DFT results

CuSeO4 (space group P4/n) by r²SCAN → maximum local magnetic moment 0.68 μB, saturation magnetization 0.00 T, energy advantage of parallel spin alignment over the best alternative arrangement -3 meV per magnetic atom; vs experiment: CuSeO4 (Pnma): ordered moment = 0.9 μB (for Cu, 7.2 K)
TiSi3C4 (space group P-4m2) by LDA → hole effective mass (harmonic mean over directions) 0.676 m_e
Na2CoO3 (space group Ama2) by r²SCAN → magnetization M 0.00 μB/atom
NaCl-type ScP by GGA-PBEsol → electronic density of states near the Fermi level (within about 0.2 eV) 0.131 states/eV per atom, polycrystalline shear modulus in the Voigt-Reuss-Hill approximation 67.26 GPa, Young's modulus (Voigt–Reuss–Hill average) 166.1 GPa, single-crystal elastic constant C11 241.7 GPa, single-crystal elastic constant C12 35.92 GPa, single-crystal elastic constant C44 50.27 GPa
La3NI3 (space group P-31m) by r²SCAN+rVV10 → magnetization M 0.14 μB/atom
fluorite-type LuH2 (space group Fm-3m) by PET-OMAD-S (machine-learned potential) → bulk modulus B 109 GPa
HgIBr (space group Pc) by r²SCAN+D4 → density 6.12 g cm⁻³
Ba2CuP2 (space group C2/m) by r²SCAN+rVV10 → magnetization M 0.00 μB/atom
γ-Cu3Sn (space group Fm-3m) by r²SCAN+SOC → computed energy gap 0.00 eV; vs experiment: Cu3Sn (phase not stated): band gap = 0 eV (a metal, no gap)
Rb2TlSn3F9 (space group P3c1) by r²SCAN → formation energy from the elements -2.52 eV atom⁻¹
NaGeSbO5 (space group C2/c) by HSE06 → computed energy gap 4.14 eV
Ag, ε_biax = -1.5% in the (001) plane by r²SCAN (remark: doubtful: the k-mesh, or the interpolation on it, may be too coarse) → bulk resistivity at room temperature 1.7 μΩ-cm; vs experiment: unstrained Ag (Fm-3m): resistivity = 1.62 μΩ cm (bulk)
Rb4(NO2)I3 (space group C2) by r²SCAN → density 3.29 g cm⁻³, energy relative to the most stable decomposition products 5 meV atom⁻¹, E_coh 3.14 eV atom⁻¹
fcc Ca (space group Fm-3m), +2% biaxial strain in the (111) plane, other dimensions held by PBE+D4 → electronic density of states near the Fermi level (within about 0.2 eV) 1.322 states/eV per atom, Fermi velocity averaged over the Fermi surface 3.957 10⁵ m/s, direction-averaged Drude plasma frequency 4.216 eV, ωp ∥ c 4.178 eV, bulk resistivity × MFP, directional mean 12.70 10⁻¹⁶ Ω m², basal-plane ρλ 12.85 10⁻¹⁶ Ω m²
Tl2Pb2Si2O7 (space group P-3m1) by r²SCAN+rVV10 → bulk modulus B 54 GPa
Co3Hf2F15 (space group P2/m) by r²SCAN+U → density 4.11 g cm⁻³, energy relative to the most stable decomposition products 82 meV atom⁻¹
LuAuGe (space group P63mc), +4.5% biaxial strain in the (0001) plane by GGA-PBEsol → electronic density of states near the Fermi level (within about 0.2 eV) 0.196 states/eV per atom, direction-averaged Drude plasma frequency 1.996 eV, Drude ħω_p (ab-plane component) 2.220 eV, ωp ∥ c 1.449 eV, bulk resistivity × MFP, directional mean 63.62 10⁻¹⁶ Ω m², basal-plane ρλ 54.05 10⁻¹⁶ Ω m²
graphite (C) (space group P63/mmc), 2D sheet, 3-layer slab by LDA → energy of cleavage 0.14 J m-2
Nb (space group Im-3m) by r²SCAN → volume per atom 18.0 A^3/atom; vs experiment: volume = 18.07 Å³/atom (diffraction)
Sr6GaGe (space group Pmm2) by r²SCAN → magnetization M 0.00 μB/atom
beta-Co2(OH)3Cl by r²SCAN → computed lowest direct bandgap 1.54 eV
K2PtC2 (space group P-3m1) by GGA-PBE → volume per atom 24.3 A^3/atom
HfNbC2 (space group P-3m1) by SevenNet-l3i5 (machine-learned potential) → softest optical mode frequency at q = 0 (negative if unstable) 72.12 cm⁻¹
NiRhCuSn (space group F-43m) by r²SCAN → maximum local magnetic moment 0.12 μB, saturation magnetization 0.04 T, magnitude of the spin polarization at the Fermi level 0.0 %, energy advantage of parallel spin alignment over the best alternative arrangement 0.7 meV per magnetic atom